First-principles data

At the PBEsol level, Ru2Ir [P6_3/mmc] shows a K0 of 361 GPa. Experiment gives Ru2Ir (alloy, P63/mmc) a bulk modulus of 316 GPa (X-ray diffraction in a diamond anvil cell). At the MACE-MPA-0 (machine-learned potential) level, MgCdCu2 [Fm-3m] shows a K0 of 77 GPa. At the r²SCAN level, Ni2RuWRe2O11F [Amm2] shows a K0 of 204 GPa. According to r²SCAN+U, Ba16Co15GaO48 [P-1] has a K0 of 93 GPa. At the r²SCAN level, NaNi4O5 [P-1] shows a K0 of 174 GPa. According to r²SCAN, Sr2CaZn2 [P4/mbm] has a K0 of 25 GPa. At the r²SCAN level, Hf5Zr3N2 [Ibam] shows a K0 of 133 GPa. At the HSE06 level, CaCuRuGe2 [I-4m2] shows a K0 of 98 GPa. At the r²SCAN+U level, SrMnSi2O6 [C2/c] shows a K0 of 115 GPa. According to HSE06+D3(BJ), C18H10Te2 [P21/c] has a K0 of 11 GPa. At the r²SCAN level, Ta10Ge7 [P-31m] shows a K0 of 204 GPa. At the r²SCAN+rVV10 level, La4SiBiTe2 [P2/m] shows a K0 of 58 GPa. At the PET-MAD-S 1.6 (machine-learned potential) level, YScAg2 [P4/mmm] shows a K0 of 70 GPa. According to r²SCAN, CoNi2Pt6 [Fmmm] has a K0 of 243 GPa. At the r²SCAN level, CaLaCo2 [Amm2] shows a K0 of 38 GPa. At the r²SCAN+D3(BJ) level, 2H-niobium disulphide shows a K0 of 53 GPa. Measurements on NbS2 (3-layer polytype, R3m) find a bulk modulus of 57 GPa (powder X-ray diffraction in a diamond anvil cell to 14 GPa). According to r²SCAN, Lu3IrO7 [P21/m] has a K0 of 168 GPa. According to r²SCAN, Sr2AgHgBi2 [P3m1] (2 + 2 superlattice) has a K0 of 37 GPa. At the r²SCAN level, LaCuP [P63/mmc] shows a K0 of 102 GPa. At the r²SCAN level, YPt4B [P6/mmm] shows a K0 of 203 GPa. According to SevenNet-0 (machine-learned potential), Mg4Pt2GaGe [P-6m2] has a K0 of 92 GPa. According to r²SCAN+rVV10, Cu2SiSe3 [Cc] has a K0 of 76 GPa. According to r²SCAN, BaIn3 [P63/mmc] has a K0 of 30 GPa. According to r²SCAN, Pd4Ag5 [I4/mmm] has a K0 of 136 GPa.